HSE06 hybrid DFT gives C$_{10}$H$_{11}$NO$_{8}$Zn (#4) a calculated band gap of 3.68 eV.

HSE06 hybrid DFT predicts that Na$_{5}$LaW$_{4}$O$_{16}$ (#88) has a calculated band gap of 6.37 eV.

DD-r2SCANH predicts that scheelite-type CaMoO4 (I41/a) (-1% uniaxial strain along [001]) has a calculated band gap of 6.07 eV. In the lab, unstrained CaMoO4 (I41/a) shows a band gap of 4.76 eV (single crystal, optical absorption edge).

HSE12 predicts that BaMgPb (#129) has a calculated band gap of 0.00 eV.